When CdO (Fm-3m) is measured, the bulk modulus is 150 GPa (powder, high-pressure X-ray diffraction). DFT-r2SCAN predicts that cadmium monoxide (space group P63/mmc, hexagonal) has a bulk modulus B of 120 GPa.
PET-OMat-S (machine-learned potential) gives tantalum digermanide (space group I4/mmm, tetragonal) a bulk modulus B of 139 GPa.
DFT-r2SCAN gives Sr3P14 (space group P21/c, monoclinic) a bulk modulus B of 25 GPa.
DFT-r2SCAN gives Mn3Ga4Ge2 (space group C2, monoclinic) a bulk modulus B of 69 GPa.
r²SCAN+rVV10 predicts that C7H12N6 (space group P-1) has a bulk modulus B of 21 GPa.
r²SCAN+U gives MgNiP4O12 (space group C2/c, monoclinic) a bulk modulus B of 71 GPa.
DFT-HSE06 predicts that WMoIrAl (space group F-43m) has a bulk modulus B of 282 GPa.
DFT-r2SCAN gives BaLaPt8B2 (space group P6/mmm, hexagonal) a bulk modulus B of 175 GPa.
DFT (LDA) predicts that AlTa11N12 (space group R32, rhombohedral) has a bulk modulus B of 356 GPa.
DFT-r2SCAN gives V3MnGa2C2 (space group P3m1, trigonal) a bulk modulus B of 173 GPa.
DFT-r2SCAN predicts that ordered Hf0.5Ti0.5PdCuIn (space group P-4m2, tetragonal) has a bulk modulus B of 147 GPa.
DFT-r2SCAN predicts that La5NSe4 (space group P-1) has a bulk modulus B of 75 GPa.
DFT-r2SCAN predicts that BaNi2Ga3 (space group Cmcm, orthorhombic) has a bulk modulus B of 91 GPa.
DFT-r2SCAN gives Sc7Ta2N7 (space group P4/nmm) a bulk modulus B of 205 GPa.
DFT-r2SCAN predicts that Ba4Au3Si20 (space group Pm-3n, cubic) has a bulk modulus B of 85 GPa.
Experimentally, TiCo (Pm-3m) has a bulk modulus of 154 GPa. DFT-r2SCAN predicts that B2 TiCo (no spin) has a bulk modulus B of 195 GPa.